First-principles data

trigonal HfSn2S6 (P-31m, #162)
functional: rVV10
E_form: -0.8 eV atom⁻¹

Ba2BiInSe5 (Cmc21)
functional: r²SCAN+D3
E_form: -1.5 eV atom⁻¹

rhombohedral MnTi3Se6 (R-3, #148)
functional: r²SCAN
E_form: -1.3 eV atom⁻¹

cubic NaBrO3 (P213, #198)
functional: RPBE
E_form: -0.5 eV atom⁻¹
observed: formation enthalpy -334.1 kJ/mol, or -0.6925 eV/atom (298.15 K, National Bureau of Standards evaluation of thermochemical measurements)

trigonal YLu (P-3m1, #164), superlattice, 2/2 stacking
functional: PBEsol
E_form: 0.0 eV atom⁻¹

hexagonal MnGe (P63/mmc, #194)
functional: r²SCAN
E_form: -0.1 eV atom⁻¹

trigonal TlCaMnBr6 (P-3, #147)
functional: r²SCAN+U+rVV10
E_form: -1.4 eV atom⁻¹

AgScCr2O7 (C2)
functional: r²SCAN+U
E_form: -2.0 eV atom⁻¹

monoclinic ScIn4GaN6 (C2/m, #12)
functional: PET-OMAD-S (machine-learned potential)
E_form: -0.2 eV atom⁻¹

6H-perovskite Ba3MgSb2O9
functional: r²SCAN
E_form: -2.5 eV atom⁻¹

orthorhombic NaV3(PO4)3 (Ima2, #46)
functional: r²SCAN
E_form: -2.5 eV atom⁻¹

tetragonal VSbO4 (I41/amd, #141)
functional: r²SCAN+rVV10
E_form: -2.0 eV atom⁻¹